DFT results

An ultrathin sheet of CaFAt [P4/nmm] (layer count 2) was studied in r2SCAN+D4, where its calculated energy gap equals 3.84 eV.
HfTi3N4 [R-3m] (double counting: following, bands: pbesol, kelvin: 600) was studied in PBEsol+DMFT at 600 K, where its proportion of states on the magnetic ions at the poorer edge of the DMFT band gap, defined as 0 if the gap is absent or set by a broad band equals 0.00 %.
Within AFQMC, orthorhombic calcium metagermanate perovskite (geometry: r2SCAN) (remark: in a supercell of 20 atoms, carried to the infinite crystal by the RPA) is found to have a volume per atom of 10.4 Å^3/atom. In experiments on it, the volume is 10.32 Å³/atom (diffraction).
Within r2SCAN+rVV10, SrGaBi [Pnma] is found to have a plasma frequency of 1.10 eV, a root-mean-square Fermi velocity of 4.37 ×10⁵ m/s, a figure of merit ρ0λ of 198 ×10⁻¹⁶ Ω m², a minimum plasma frequency of 0.65 eV, a maximum Drude plasma frequency of 1.58 eV and a best-axis ρλ of 104 ×10⁻¹⁶ Ω m².
Antimony incorporated on the tellurium sublattice in barium tritelluride (BaTe3) [P-42_1m] (2c site at fractional coordinates (0, 0.5, 0.12), growth optimized for forming this defect) was studied in r2SCAN+rVV10 with HSE06 band edges (remark: further charges may be stable), where its E_f(q = +1, EF = E_VBM) equals 0.43 eV and its E_f(q = -1, EF = E_VBM) equals 1.52 eV.
Within HSE06, a (210)-oriented surface of B1 zinc(II) oxide (half a layer of ZnO termination above ZnO, from the bulk band edges) is found to have a surface ionization potential (IP) of 6.05 eV. When ZnO (P63mc) is measured, the surface ionisation energy is 8 eV (approximate).
Within r2SCAN+rVV10 shifted to the HSE06 gap, Zr3SeCl7 [P3m1] is found to have a static refractive index n(0) of 2.34, an ε_inf of 5.48, a refractive index at 589 nm of 2.33, a zero-frequency electronic birefringence Δn(0) of 0.420, a Δn at 589 nm of 0.278 and an optical absorption edge at 1 μm⁻¹ (direct transitions only) of 1.37 eV.
Within r2SCAN+rVV10, P6/mmm LaGa2(0001) on F-43m BP(111)B is found to have a shortest interfacial contact distance of 2.82 angstrom.